Compound  Space group  Functional  Remark  Energy of formation [eV/atom]  experimental value
Ba3CuNb2O9 (barium copper niobate)  C2/m  r2SCAN meta-GGA  -  -2.87  -
B3 K2 Na3  P-3m1  r2SCAN meta-GGA  -  0.24  -
Sb1 Ta1 Ti1  I4/mmm  r2SCAN meta-GGA  -  -0.39  -
Ga5NP2As2  R3m  PET-OMAD-S (machine-learned potential)  -  -0.23  -
Mo1 N5 Nb3 Zr1  Imm2  TM  doubtful: it includes the strain energy of another functional's geometry  -1.10  -
F7 Fr2 U1  C2/c  r²SCAN+U  -  -3.52  -
B4 Nb2 Ti1  Immm  r2SCAN meta-GGA  -  -0.95  -
B4 Ir3 Rh3 Sc2  P2/m  r2SCAN meta-GGA  -  -0.70  -
Be1 Br5 Pb1 Rb1  C2/c  r²SCAN+rVV10  -  -1.29  -
Ga2S3  I41md  vdW-DF2  -  -0.74  Ga2S3 (Cc): formation enthalpy = -516 kJ/mol (298 K, thermochemical tables)
Ag1 Cu1 Pd1 Sn1  Pmmm  r²SCAN+rVV10  -  -0.14  -
famatinite Cu3SbS4  I-42m  r2SCAN meta-GGA  -  -0.31  formation enthalpy = -248 kJ/mol, or -0.321 eV/atom (powder, 298 K, EMF)
Te4 Ti2 V1  C2/m  r²SCAN+rVV10  -  -0.82  -
Bi  Im-3m  r²SCAN+rVV10  -  0.19  -
Ge2 Pt3  C2/m  DFT (PBEsol)  -  -0.36  -
RTP (RTP)  -  r²SCAN0  -  -2.91  -
LiTiNO  Pmmn  DFT (PBEsol)  -  -2.12  -
Cr2 Ge1  Pmmn  r2SCAN meta-GGA  -  -0.01  -
Ga2 Rh3 Ta1  P4/mmm  r2SCAN meta-GGA  -  -0.70  -
karrooite (magnesium dititanate)  -  rVV10  -  -3.20  formation enthalpy = -2508.1 kJ/mol (298 K)
Ag3 Cu2 Zn7  P2/m  r2SCAN meta-GGA  -  0.01  -
Li1 Pt3 Sb4 Sr2  P-4m2  r2SCAN meta-GGA  -  -0.88  -
Ba3 Ga2 Zn2  C2/m  r2SCAN meta-GGA  -  -0.32  -
Ca1 Ga1 Sc1 Zn1  F-43m  r2SCAN meta-GGA  -  -0.40  -